First-principles data

crystal; space group; system; functional; remark; result; measured
monazite-type strontium selenate; -; -; r2SCAN; -; "rms vibrational amplitude of strontium along a single axis at T = 0 K 0.042 angstrom; rms vibrational amplitude of selenium along a single axis at T = 0 K 0.037 angstrom; rms vibrational amplitude of oxygen along a single axis at T = 0 K 0.066 angstrom"; -
cubic FeCo(110)/rock-salt NiO(100) interface; -; -; r²SCAN+rVV10; -; "minimum distance across the interface d_min 2.00 angstrom; interface dipole potential step ΔV 1.03 eV"; -
SrCaMgCl6; P-31c, No. 163; -; r²SCAN+rVV10; -; "energy above the ground-state hull 30 meV per atom; crystal binding energy relative to isolated atoms 4.17 eV per atom; density 2.51 g cm⁻³"; -
SrCa(O2)2; C2, No. 5; valence-band holes; HSE06+SOC; -; maximum power factor divided by relaxation time at 300 K with a Seebeck coefficient magnitude of at least 100 μV/K 6.6 ×10¹⁰ W/(m K² s); -
Ba3Sc4O9; R-3, No. 148; -; r2SCAN; doubtful; hole effective mass (harmonic mean over directions) 1.486 mₑ; -
TiNiPd3; C2/m, No. 12; -; r2SCAN; -; "minimum Ti–Ni interatomic distance 2.54 angstrom; minimum Ti–Pd interatomic distance 2.59 angstrom; nearest-neighbour spacing d(Pd–Pd) 2.67 angstrom"; -
Ba3SrSn2; Ibam, No. 72; Sn-119 Mossbauer data; r2SCAN; -; "isomer shift (IS) at the Sn site relative to CaSnO3 or SnO2 1.91 mm/s; nuclear quadrupole splitting of Sn -0.23 mm/s; electric field gradient Vzz at Sn 2.79 ×10²¹ V/m²; EFG asymmetry parameter η at the Sn site 0.04"; -
KLaS2 (potassium lanthanum sulfide); P6_3/mmc, No. 194; -; r²SCAN+rVV10; -; "minimum La–S interatomic distance 2.90 angstrom; minimum K–S interatomic distance 3.25 angstrom"; -
Sr-åkermanite (Sr2MgSi2O7); P-421m; -; r2SCAN; -; cell volume per atom 13.8 Å3/atom; volume 13.81 Å³/atom (293 K, diffraction)
Ti2GaAl; P4/mmm, No. 123; -; r2SCAN; -; "minimum Ti–Ga interatomic distance 2.79 angstrom; nearest-neighbour spacing d(Al–Al) 2.80 angstrom"; -
Sr2V2O7 (strontium pyrovanadate); P-1, No. 2; temp. 600 K; r2SCAN; -; "lattice thermal conductivity along the a axis 1.4 W/mK; κph ∥ b 1.1 W/mK; κL,c 1.0 W/mK"; -
GeOSe; P2_1/c, No. 14; temp. 300 K; r²SCAN+rVV10; -; CV per unit volume 1.58 MJ/(m³ K); -